Computed values

r²SCAN run on Ta3AlC2 MAX phase, Ti_Ta center (3-fold site), site fraction 1/24 finished: unit-cell edge length a = 3.089 Å, cell length c = 19.15 Å, mean distance between the dopant and its 3 nearest neighbours = 2.139 Å, volumetric strain based on volume per atom = -0.169 %
r²SCAN run on In4BAs4Sb (space group R3m), at 3 GPa finished: unit-cell edge length a = 4.149 Å, cell length c = 51.68 Å, calculated density = 5.763 g/cm³, average nearest-neighbor distance ⟨d_NN⟩ = 2.496 Å, ⟨d⟩ from the As site to its 4 NNs = 2.557 Å
r²SCAN run on Sr2Al3Sn (space group R-3m) finished: unit-cell edge length a = 5.803 Å, cell length c = 15.26 Å
r²SCAN run on ordered In0.875Al0.125N (space group P3m1) finished: unit-cell edge length a = 3.493 Å, cell length c = 22.68 Å
r²SCAN run on Fe6CoNi3 (space group P4mm), Ag_Fe center (site 1 of 6), x_Ag = 8.33% finished: unit-cell edge length a = 2.649 Å, cell length c = 16.79 Å, mean distance between the dopant and its 12 nearest neighbours = 2.639 Å, volumetric strain based on volume per atom = 3.600 %
HSE run on Na2NiVF7 (space group Imma) (remark: not the ground state) finished: unit-cell edge length a = 7.259 Å, length of lattice vector b = 10.34 Å, cell length c = 7.468 Å
B3LYP run on Ti3GeC2 (space group P6_3/mmc) finished: unit-cell edge length a = 3.108 Å, cell length c = 17.916 Å [expt.: a = 3.077, c = 17.76 Å (Ti3SiC2 type)]
AM05 run on RbAuI3 (space group C2/m) finished: unit-cell edge length a = 13.519 Å, length of lattice vector b = 8.008 Å, cell length c = 8.760 Å, β = 116.31 deg [expt.: a = 13.447, b = 7.873, c = 8.767 Å (single crystal, 200 K, single-crystal X-ray diffraction, on the paper's own axes)]
r2SCAN+rVV10 run on GaB4N2P3 (space group R3m) finished: unit-cell edge length a = 2.862 Å, cell length c = 45.77 Å, calculated density = 3.590 g/cm³, average nearest-neighbor distance ⟨d_NN⟩ = 1.784 Å
r²SCAN run on RhSn2 (space group Cmce), +2% uniaxial strain along [100] finished: unit-cell edge length a = 12.55 Å, length of lattice vector b = 6.297 Å, cell length c = 6.286 Å, calculated density = 9.098 g/cm³, average nearest-neighbor distance ⟨d_NN⟩ = 2.769 Å, shortest center-to-vertex distance in the Rh coordination polyhedron = 2.767 Å [expt.: unstrained RhSn2 (CoGe2 type): density = 9.39 g/cm³ (low-temperature form)]
r²SCAN run on Nb8CuNi3Al12 (space group R-3m) finished: unit-cell edge length a = 10.22 Å, cell length c = 11.83 Å, calculated density = 6.084 g/cm³, average nearest-neighbor distance ⟨d_NN⟩ = 2.588 Å
r²SCAN run on Ta4Nb2C3 (space group P3m1) finished: unit-cell edge length a = 3.118 Å, cell length c = 14.87 Å, calculated density = 12.54 g/cm³, average nearest-neighbor distance ⟨d_NN⟩ = 2.190 Å
r²SCAN run on tetragonal ZnV2O4, Au_V center, site fraction 1/8 (remark: not the ground state) finished: unit-cell edge length a = 5.998 Å, cell length c = 8.434 Å, mean distance between the dopant and its 6 nearest neighbours = 2.413 Å, volumetric strain based on volume per atom = 3.152 %
HSE run on GaSiO3 (space group P-31m) finished: unit-cell edge length a = 4.653 Å, cell length c = 6.105 Å, calculated density = 4.230 g/cm³, average nearest-neighbor distance ⟨d_NN⟩ = 1.800 Å, shortest center-to-vertex distance in the Si coordination polyhedron = 1.773 Å, longest Si–X distance (X = first-shell neighbor) = 1.773 Å
r²SCAN run on Li2MgGeTe4 (space group I-4), (001) biaxial strain, ε = -1% finished: unit-cell edge length a = 6.398 Å, cell length c = 12.22 Å, calculated density = 4.123 g/cm³, average nearest-neighbor distance ⟨d_NN⟩ = 2.666 Å, shortest center-to-vertex distance in the Te coordination polyhedron = 2.599 Å, longest Te–X distance (X = first-shell neighbor) = 2.825 Å
r2SCAN+rVV10 run on RhTe6I3 (space group R-3c), Ni substituting for Rh, 1 in 4 finished: unit-cell edge length a = 15.47 Å, cell length c = 9.984 Å, mean distance between the dopant and its 6 nearest neighbours = 2.712 Å, volumetric strain based on volume per atom = -0.324 %
r²SCAN run on YMn2Ga4 (space group I4/mmm) finished: unit-cell edge length a = 6.637 Å, cell length c = 5.302 Å, calculated density = 6.794 g/cm³, average nearest-neighbor distance ⟨d_NN⟩ = 2.653 Å, min. internuclear distance = 2.604 Å
r²SCAN run on Ag2CuIn4 (space group C2/m), under 3 GPa finished: unit-cell edge length a = 12.35 Å, length of lattice vector b = 4.298 Å, cell length c = 5.693 Å, calculated density = 8.617 g/cm³, average nearest-neighbor distance ⟨d_NN⟩ = 2.654 Å, shortest center-to-vertex distance in the Cu coordination polyhedron = 2.619 Å
HSE06+D3 run on C3I3P3 (space group R-3c), under 3 GPa finished: unit-cell edge length a = 8.623 Å, cell length c = 19.78 Å, calculated density = 3.986 g/cm³, average nearest-neighbor distance ⟨d_NN⟩ = 1.835 Å, ⟨d⟩ from the P site to its 2 NNs = 1.706 Å
HSE run on K2Na2HgAs2 (space group R-3m) finished: unit-cell edge length a = 5.370 Å, cell length c = 28.57 Å, calculated density = 3.314 g/cm³, average nearest-neighbor distance ⟨d_NN⟩ = 2.915 Å
HSE run on zinc blende Si0.5Ge0.5 finished: unit-cell edge length a = 5.547 Å, calculated density = 3.920 g/cm³, average nearest-neighbor distance ⟨d_NN⟩ = 2.402 Å, shortest center-to-vertex distance in the Ge coordination polyhedron = 2.402 Å, longest Ge–X distance (X = first-shell neighbor) = 2.402 Å
r²SCAN run on ZrTi3Pt4Si4 (space group Pm), Ta substituting for Ti (site 1 of 3), 1 in 6 finished: unit-cell edge length a = 6.439 Å, length of lattice vector b = 3.822 Å, cell length c = 7.408 Å, mean distance between the dopant and its 15 nearest neighbours = 2.975 Å, volumetric strain based on volume per atom = 0.158 %
r²SCAN run on MgHfPtZn (space group P4_2/mmc), (001) biaxial strain, ε = +1.2% finished: unit-cell edge length a = 4.608 Å, cell length c = 6.450 Å, calculated density = 11.23 g/cm³, average nearest-neighbor distance ⟨d_NN⟩ = 2.812 Å, shortest center-to-vertex distance in the Zn coordination polyhedron = 2.812 Å, longest Zn–X distance (X = first-shell neighbor) = 2.812 Å
optB86b-vdW run on hexagonal CrH (space group P6_3/mmc) finished: unit-cell edge length a = 2.659 Å, cell length c = 4.322 Å [expt.: a = 2.727 Å (hcp)]